Calculated properties

compound  symmetry  system  functional  result  experiment
Li2CO3 (dilithium carbonate)  C222_1, No. 20  -  HSE  calculated energy band gap 7.46 eV  Li2CO3 (C2/c): optical gap = 7.5 eV (roughly, between 7.1 and 7.6 eV by the onset's assumed shape, at 295 K, by reflection electron energy loss spectroscopy)
MgAl2H8  P-3m1  sheet, 3 layers  PBEsol+D3(BJ)  cleavage energy 0.52 J m-2  -
AuNa5As2  R-3m, No. 166  start: r²SCAN  G0W0@r2SCAN  minimum direct G0W0 band gap (r2SCAN starting point) 1.92 eV; difference between the direct and fundamental band gaps (G0W0 from r2SCAN) 0.56 eV  -
BS (boron monosulfide)  P-3m1, No. 164  -  r2SCAN+rVV10  ΔH_f -0.48 eV per atom  -
NaCs2Sb3  C2, No. 5  -  r²SCAN  ρ_calc 4.17 g/cm3; energy above the convex hull of competing phases 53 meV/atom; cohesive energy E_c 2.19 eV per atom  -
WMoHfC2  R3m, No. 160  -  MACE-MPA-0 (machine-learned potential)  min. optical phonon freq. at Γ (imag. as negative) 87.24 1/cm  -
Li2GeF6 (lithium hexafluorogermanate)  P4_2/mnm, No. 136  -  r2SCAN+rVV10  shear modulus μ 36 GPa; Young's modulus E 91 GPa  -
FeCuKF6  P2_1/c, No. 14  -  r²SCAN  ρ_calc 3.64 g/cm3; energy above the convex hull of competing phases 8 meV/atom; cohesive energy E_c 4.12 eV per atom  -
Ru3FeCe2  R-3m, No. 166  -  r²SCAN  largest atom-resolved magnetic moment 2.82 μB; saturation magnetic polarisation J_s 0.00 T; Fermi-level spin polarization magnitude 0.0 %; lowest energy among non-FM spin configurations, referenced to FM -30 meV per magnetic atom  -
Tl2CdSr  P4/mmm, No. 123  wavelength: 532, thickness: 10  GGA-PBEsol  lowest of the three principal plasma energies 6.82 eV; reflectance at 532 nm 77 %; plasmonic quality factor −ε_1/ε_2 at 532 nm 1.70; CIELAB lightness 91; a* 0.00; CIELAB b* 5  -
CrMnF6  P-1, No. 2  -  r²SCAN  largest atom-resolved magnetic moment 3.32 μB; saturation magnetic polarisation J_s 0.00 T; lowest energy among non-FM spin configurations, referenced to FM -7 meV per magnetic atom  -
NbSiAs  P4/nmm, No. 129  -3.6% (001) biaxial strain, out-of-plane dimension fixed  GGA-PBEsol  mean NN distance 2.528 Å; shortest bond length from Nb to its first coordination sphere 2.608 Å; maximum distance from Nb to its first-shell neighbors 2.781 Å  -